| crystal | space group | system | theory | remark | calculated band gap [eV] | experimental value |
|---|---|---|---|---|---|---|
| monoclinic Li2Dy2HfS6 | C2/m | - | hybrid DFT (HSE06) | 4f levels left out | 2.67 | - |
| tetragonal FeBeSi | I4mm | - | DFT (r2SCAN) | - | 0.62 | - |
| Sc2Zr3Co2 | C2/m | - | hybrid DFT (HSE06) | - | 0.00 | - |
| monoclinic SmHoCl3 | C2/m | - | hybrid DFT (HSE06) | 4f levels left out | 1.18 | - |
| monoclinic CrPSe2S2 | C2/m | - | hybrid DFT (HSE06) | - | 1.46 | - |
| orthorhombic AlPS4 (aluminum thiophosphate) | I222 | - | hybrid DFT (HSE06) | - | 3.55 | - |
| tetragonal NH4CuCl3 | P-4m2 | - | DFT (r2SCAN) | - | 0.00 | - |
| CdS | P63mc | - | hybrid DFT (HSE06) | - | 2.15 | CdS (cubic, F-43m): band gap = 2.41 eV |
| trigonal ZrSe2 (zirconium diselenide) | P-3m1 | - | HSE06+D3 | - | 0.54 | band gap = 1.12 eV (single crystal, optical absorption) |
| monoclinic Mo3Pt | P2/m | - | DFT (PBEsol) | - | 0.00 | Mo3Pt (phase not stated): band gap = 0 eV (a metal, no gap) |
| cubic Cs2TlMoCl6 | Fm-3m | - | r2SCAN+U+rVV10 | - | 3.68 | - |
| triclinic Zn2CdHg2Se2Te3 | P1 | - | hybrid DFT (HSE06) | - | 0.92 | - |
| Cs2Ag2GeS4 | Fddd | - | r2SCAN+rVV10 | - | 2.35 | - |
| SnGe5Se5Te | P2/m | at 3 GPa | DFT (LDA) | - | 0.00 | - |
| Mg2Mn2S3Se | R3m | on the lattice of Mg2Cd2S3Se | DFT (PBEsol) | - | 0.45 | - |
| tetragonal Zr4Os | I4/m | - | DFT (r2SCAN) | - | 0.00 | - |